DFT results

At the DD-r²SCANH level, YAgS2 in P212121 (on the lattice of YAgSe2) shows a calculated lowest direct bandgap of 3.554 eV.
According to HSE06+D3(BJ), H$_2$Cd$_2$O$_3$ in P$\bar{3}$m1 has a calculated lowest direct bandgap of 2.263 eV.
At the M06-HF level, C$_{18}$H$_4$I$_4$N$_4$S$_4$ in P$\bar{1}$ shows a calculated lowest direct bandgap of 7.248 eV.
According to evGW@r²SCAN, PbCl$_2$F in I4/mmm has a calculated lowest direct bandgap of 3.572 eV.
At the M06-HF level, InAl$_3$AsSb$_3$ in R3m shows a calculated lowest direct bandgap of 4.306 eV.
According to HSE06, a (10$\bar{1}$0)-oriented K$_4$ZnSb$_2$ surface in R$\bar{3}$m (8.6 Å thick film) has a calculated lowest direct bandgap of 0.890 eV.
According to QSGW, BaYSe$_2$F in P4/mmm has a calculated lowest direct bandgap of 3.663 eV.
At the LC-ωPBE level, scheelite-type CaMoO$_4$ shows a calculated lowest direct bandgap of 10.63 eV. In experiments on it, the band gap is 4.76 eV (single crystal, optical absorption edge).
According to HSE06, a (100)-oriented CsSbF$_4$ surface in C2 (11.3 Å thick film) has a calculated lowest direct bandgap of 5.745 eV.
At the AM05 level, Pb$_6$CdS$_7$ in I4/mmm (-0.5% (001) biaxial strain) shows a calculated lowest direct bandgap of 0.751 eV.
According to r²SCAN+D3(BJ)-ATM, C$_4$H$_2$N$_2$O$_4$ in P2$_1$/c (at 4.5 GPa) has a calculated lowest direct bandgap of 2.367 eV.
According to evGW@r²SCAN, Ga$_2$AlP$_3$ in C222 (lattice fixed to that of Ga$_2$AlAs$_3$) has a calculated lowest direct bandgap of 2.395 eV.